{"compound": "ZrN (zirconium mononitride)", "space_group": "P63/mmc, hexagonal", "method": "r²SCAN+rVV10", "volume [Å3/atom]": 12.0, "observed": "ZrN (Fm-3m): volume = 11.99 Å³/atom (diffraction)"}
{"compound": "B2AsSb", "space_group": "R3m, rhombohedral", "system": "+1.5% uniaxial strain along [1-100]", "method": "GW (G0W0 from HSE06)", "calculated electronic band gap [eV]": 1.26}
{"compound": "TiAuIn", "space_group": "R3m, rhombohedral", "method": "r2SCAN", "volume [Å3/atom]": 20.8}
{"compound": "C26H34N2O4", "space_group": "P-1, triclinic", "method": "r²SCAN+rVV10", "mean Bader atomic volume of carbon [Å^3]": 9.0, "mean Bader atomic volume of hydrogen [Å^3]": 6.3, "mean Bader atomic volume of oxygen [Å^3]": 16.2, "mean Bader atomic volume of nitrogen [Å^3]": 10.5}